First-principles data

With N12, we obtain for trigonal Ba$_2$SrAl$_2$SnO$_9$ in P$\bar{3}$m1 a heat of formation of -2.40 eV/atom.
Calculations on MgBeGe2P4 in I-4 with Boltzmann equation in r2SCAN yield an off-diagonal share of the lattice thermal conductivity at 300 K from r2SCAN Boltzmann transport of 0.28 %, a max/min LTC anisotropy at 300 K (DFT-r2SCAN + BTE) of 1.00, a smallest principal value of the lattice thermal conductivity tensor at 300 K from the Boltzmann transport equation with r²SCAN of 28.42 W/(m K), a r2SCAN BTE mode-averaged phonon linewidth normalized by frequency at 300 K of 0.45 % and an isotropic average of the lattice thermal conductivity tensor at 300 K (Boltzmann transport, r2SCAN meta-GGA) of 28.49 W/(m K).
With r2SCAN meta-GGA, we obtain for triclinic Na$_6$BiF$_{12}$ in P$\bar{1}$ a heat of formation of -2.48 eV/atom.
Calculations on tetragonal thorium oxide sulfide (ThOS) in P4/nmm (single point on the r2SCAN geometry) with DD-r2SCANH with spin-orbit coupling yield a calculated minimum direct energy gap of 2.30 eV. Measurements on it find a band gap of 2.22 eV (single crystal, single-crystal optical absorption).
With r2SCAN meta-GGA, we obtain for Ba2TaO4 in I4/mmm (at 2 GPa) a relative volume variation of -1.512 %.
With r2SCAN+rVV10, we obtain for triclinic TcHICl$_6$ in P1 a critical temperature for antiferromagnetic order of 28 K, a magnetic transition temperature from mean-field theory (MFT) of 45 K, a paramagnetic Curie–Weiss temperature of -56 K, a magnon bandwidth W of 8.7 meV, a speed of the fastest magnons of 6.6 km/s and a magnon velocity (minimum) of 1.2 km/s.
With r2SCAN meta-GGA, we obtain for Fe3GaN in R-3m a V$_{zz}$(N) of 0.96 ×10²¹ V/m², an EFG asymmetry parameter η at the N site of 0.00, a size of the N NMR quadrupolar coupling C$_Q$ of 0.477 MHz and a position of the highest-frequency peak in the nitrogen NQR spectrum of 0.357 MHz.
Calculations on Ni(001) on ZnGa$_2$O$_4$(001) with r2SCAN+rVV10 with HSE06 band edges yield a Schottky barrier Φ$_n$ of 1.09 eV.
Calculations on a sheet of RuSe2 in C2/m (1 layer) with r2SCAN+D3(BJ) yield a cleavage energy E$_{cl}$ of 0.45 J/m^2.
Calculations on rhombohedral WC$_2$ in R$\bar{3}$m with DFT (PBEsol) yield a heat of formation of 0.96 eV/atom.
With DFT-LDA, we obtain for orthorhombic In$_3$TiAl$_2$Sb$_6$ in Pmm2 a magnetic moment of 0.08 μ_B/atom.
With r2SCAN meta-GGA, we obtain for orthorhombic Hf$_3$Zr$_2$Mn in Cmmm a total DOS at the Fermi energy calculated with SOC of 0.53 per eV per atom and a cohesive energy with SOC of 5.39 eV/atom.
With r2SCAN meta-GGA, we obtain for tetragonal Mn$_2$RhS$_4$ in P4$_1$22 an electron band mass of 1.40 mₑ.
With TM, we obtain for monoclinic AgIn$_4$Sb in C2/m a density of electronic states g(E) within roughly 0.2 eV on either side of the Fermi level of 0.459 states/eV per atom.
With DFT (PBEsol), we obtain for orthorhombic Pd$_3$Au$_3$In$_2$ in Pmmm (-1% axial strain in the [001] direction) an atomic volume of 16.6 Å³ per atom.
Calculations on monoclinic Na$_3$Ca$_2$PaS$_6$ in C2/m with r2SCAN shifted to the HSE06 gap yield an energy at which direct absorption first reaches 1 per micrometre of 3.53 eV, a calculated excess of the optical onset over the energy gap of 0.07 eV, an energy at which direct absorption first reaches 10 per micrometre of 3.83 eV, an α$_{dir}$(589 nm) of 0.00 per μm and an ideal solar cell efficiency for a 0.5 μm thick absorber with direct absorption only of 0.9 %.